cubic perovskite SrSiO3, pressurized to 10 GPa by vdW-DF-cx -> average volume per atom 9.6 A^3/atom [measured: SrSiO3 (C2/c) at ambient pressure: volume = 14.92 Å³/atom (293 K, diffraction)]
SnCoO3 in R-3, #148, uniaxial [0001] strain of -3% by HSEsol -> net magnetic moment μ 0.60 Bohr magnetons per atom
CuMo2Ti3 in P4/mmm, #123 by PET-OMat-S (machine-learned potential) -> softest optical mode frequency at q = 0 (negative if unstable) 49.68 cm^-1
GaNiIr2 in Fm-3m, #225 by r²SCAN -> C_abs/V of a small sphere in water (400–700 nm) 12 μm²/μm³, C_abs/V of a small sphere in water (700–1350 nm) 3.8 μm²/μm³
Ti4VGe3 in I4/mcm by r²SCAN -> B0 145 GPa
BePtBr6 in P1 by r²SCAN -> E_hull (compound itself excluded from the hull) 19 meV atom⁻¹
ZnSr2Sb2 in Cmc2_1, #36 by r2SCAN+rVV10 (remark: without LO-TO splitting) -> highest phonon wavenumber at q = 0 (without LO–TO splitting) 166 cm^-1
SrPtP in P213 by r²SCAN -> calculated electronic band gap 0.00 eV
CaKBr3 in Pnma, #62, neutral Ca vacancy defect (Vac_{Ca}) by r2SCAN+rVV10 -> change in total cell magnetization due to one vacancy 0.00 μ_B
Li2Pt in P6/mmm by r²SCAN -> shortest Li–Li distance 2.40 Å, shortest Pt–Pt distance 2.66 Å
WSi2C3 in Imm2, #44, uniaxial [001] strain of +1.5% by PET-OMat-S (machine-learned potential) (remark: without LO-TO splitting) -> highest phonon wavenumber at q = 0 (without LO–TO splitting) 734 cm^-1
UNBr in R-3m, #166 by r2SCAN+rVV10 -> E_f -1.81 eV/atom